Simulation summary

formula, symmetry, system, theory, remark, result, lab value
stishovite (O2Si), -, -, PET-MAD-S 1.6 (machine-learned potential), -, directionally averaged lattice thermal conductivity κL at 300 K 74.06 W m⁻¹ K⁻¹; κph(300 K) perpendicular to the c axis 58.71 W m⁻¹ K⁻¹; c-axis lattice thermal conductivity at 300 K 104.8 W m⁻¹ K⁻¹; Tr(κL)/3 at 300 K with zero isotopic mass variance 75.58 W m⁻¹ K⁻¹, "thermal conductivity 80 W/(m K) (single crystal, 295 K, time-domain thermoreflectance)"
wurtzite AlN, P63mc, -, PET-MAD-S 1.6 (machine-learned potential), -, directionally averaged lattice thermal conductivity κL at 300 K 279.3 W m⁻¹ K⁻¹; κph(300 K) perpendicular to the c axis 284.5 W m⁻¹ K⁻¹; c-axis lattice thermal conductivity at 300 K 268.9 W m⁻¹ K⁻¹; Tr(κL)/3 at 300 K with zero isotopic mass variance 279.6 W m⁻¹ K⁻¹, "thermal conductivity 170 W/(m K) (packaging ceramic), thermal conductivity 285 W/(m K) (295 K), thermal conductivity 2.85 W/(cm K), or 285 W/(m K) (2H)"
rock salt BaSe, -, pressurized to 8 GPa, DFT-PBEsol, -, directionally averaged lattice thermal conductivity κL at 300 K 15.83 W m⁻¹ K⁻¹; Tr(κL)/3 at 300 K with zero isotopic mass variance 16.23 W m⁻¹ K⁻¹, -
Al2As2BP, P3m1, -, PET-OMat-S (machine-learned potential), doubtful, directionally averaged lattice thermal conductivity κL at 300 K 37.24 W m⁻¹ K⁻¹; κph(300 K) perpendicular to the c axis 41.35 W m⁻¹ K⁻¹; c-axis lattice thermal conductivity at 300 K 29.03 W m⁻¹ K⁻¹; Tr(κL)/3 at 300 K with zero isotopic mass variance 37.46 W m⁻¹ K⁻¹, -
AlAs2B, R3m, -, PET-MAD-S 1.6 (machine-learned potential), -, directionally averaged lattice thermal conductivity κL at 300 K 85.49 W m⁻¹ K⁻¹; κph(300 K) perpendicular to the c axis 83.70 W m⁻¹ K⁻¹; c-axis lattice thermal conductivity at 300 K 89.06 W m⁻¹ K⁻¹; Tr(κL)/3 at 300 K with zero isotopic mass variance 86.46 W m⁻¹ K⁻¹, -
delafossite CuGaO2, R-3m, -1% biaxial strain in the (0001) plane, PET-OMAD-S (machine-learned potential), -, directionally averaged lattice thermal conductivity κL at 300 K 18.14 W m⁻¹ K⁻¹; κph(300 K) perpendicular to the c axis 14.06 W m⁻¹ K⁻¹; c-axis lattice thermal conductivity at 300 K 26.29 W m⁻¹ K⁻¹; Tr(κL)/3 at 300 K with zero isotopic mass variance 18.44 W m⁻¹ K⁻¹, -
rock salt CaTe, Fm-3m, pressurized to 4 GPa, DFT-PBEsol, -, directionally averaged lattice thermal conductivity κL at 300 K 22.92 W m⁻¹ K⁻¹; Tr(κL)/3 at 300 K with zero isotopic mass variance 24.96 W m⁻¹ K⁻¹, -
zinc-blende AlP, F-43m, -, PET-OMat-S (machine-learned potential), -, directionally averaged lattice thermal conductivity κL at 300 K 92.08 W m⁻¹ K⁻¹; Tr(κL)/3 at 300 K with zero isotopic mass variance 92.08 W m⁻¹ K⁻¹, thermal conductivity 0.9 W/(cm K) (300 K)
zinc blende AlAs, F-43m, pressurized to 2 GPa, DFT-PBEsol, -, directionally averaged lattice thermal conductivity κL at 300 K 75.25 W m⁻¹ K⁻¹; Tr(κL)/3 at 300 K with zero isotopic mass variance 75.25 W m⁻¹ K⁻¹, "AlAs (zincblende, F-43m) at ambient pressure: thermal conductivity 0.8 W/(cm K)"
tetragonal rutile O2Sn, -, -, PET-MAD-S 1.6+D3(BJ) (machine-learned potential), -, directionally averaged lattice thermal conductivity κL at 300 K 42.47 W m⁻¹ K⁻¹; κph(300 K) perpendicular to the c axis 35.50 W m⁻¹ K⁻¹; c-axis lattice thermal conductivity at 300 K 56.41 W m⁻¹ K⁻¹; Tr(κL)/3 at 300 K with zero isotopic mass variance 45.05 W m⁻¹ K⁻¹, "thermal conductivity 0.302 W/(cm K) (ceramic, 310.5 K, 98 wt% O2Sn, bulk density 6.56 g/cm3), thermal conductivity 55 W/(m K) (rutile, in the basal plane), thermal conductivity 51.4 W/(m K) (tetragonal, single crystal, along c, 298 K, laser flash)"
wurtzite CGe, -, pressurized to 4.5 GPa, PET-OMAD-S+D3(BJ) (machine-learned potential), -, directionally averaged lattice thermal conductivity κL at 300 K 288.9 W m⁻¹ K⁻¹; κph(300 K) perpendicular to the c axis 297.2 W m⁻¹ K⁻¹; c-axis lattice thermal conductivity at 300 K 272.4 W m⁻¹ K⁻¹; Tr(κL)/3 at 300 K with zero isotopic mass variance 989.1 W m⁻¹ K⁻¹, -
zinc-blende InP, F-43m, +1.5% uniaxial strain along [001], PET-MAD-S 1.6 (machine-learned potential), -, directionally averaged lattice thermal conductivity κL at 300 K 72.56 W m⁻¹ K⁻¹; κph(300 K) perpendicular to the c axis 70.71 W m⁻¹ K⁻¹; c-axis lattice thermal conductivity at 300 K 76.25 W m⁻¹ K⁻¹; Tr(κL)/3 at 300 K with zero isotopic mass variance 73.25 W m⁻¹ K⁻¹, "unstrained InP (F-43m): thermal conductivity 67 W/(m K) (298 K), thermal conductivity 68 W/(m K) (300 K, handbook value); unstrained InP (cubic, F-43m): thermal conductivity 68 W/(m K) (300 K)"
antifluorite Rb2S, -, -1.2% equibiaxial strain in (110), PET-OMat-S (machine-learned potential), -, directionally averaged lattice thermal conductivity κL at 300 K 2.047 W m⁻¹ K⁻¹; Tr(κL)/3 at 300 K with zero isotopic mass variance 2.056 W m⁻¹ K⁻¹, -
ordered Ga0.5Al0.5P, P3m1, pressurized to 4 GPa, PET-OMAD-S+D3(BJ) (machine-learned potential), -, directionally averaged lattice thermal conductivity κL at 300 K 43.70 W m⁻¹ K⁻¹; κph(300 K) perpendicular to the c axis 47.13 W m⁻¹ K⁻¹; c-axis lattice thermal conductivity at 300 K 36.85 W m⁻¹ K⁻¹; Tr(κL)/3 at 300 K with zero isotopic mass variance 44.86 W m⁻¹ K⁻¹, -
LaOCl, P4/nmm, at 1.5 GPa, PET-MAD-S 1.6 (machine-learned potential), -, directionally averaged lattice thermal conductivity κL at 300 K 6.952 W m⁻¹ K⁻¹; κph(300 K) perpendicular to the c axis 9.126 W m⁻¹ K⁻¹; c-axis lattice thermal conductivity at 300 K 2.602 W m⁻¹ K⁻¹; Tr(κL)/3 at 300 K with zero isotopic mass variance 7.035 W m⁻¹ K⁻¹, -
half-Heusler CoSbTi, -, +1.2% equibiaxial strain in (001), PET-OMAD-S (machine-learned potential), -, directionally averaged lattice thermal conductivity κL at 300 K 17.04 W m⁻¹ K⁻¹; κph(300 K) perpendicular to the c axis 16.79 W m⁻¹ K⁻¹; c-axis lattice thermal conductivity at 300 K 17.55 W m⁻¹ K⁻¹; Tr(κL)/3 at 300 K with zero isotopic mass variance 17.37 W m⁻¹ K⁻¹, "unstrained CoSbTi (F-43m): thermal conductivity 12 W/(m K) (300 K), thermal conductivity 25 W/(m K) (300 K), thermal conductivity 24 W/(m K) (polycrystal, 300 K, measured total)"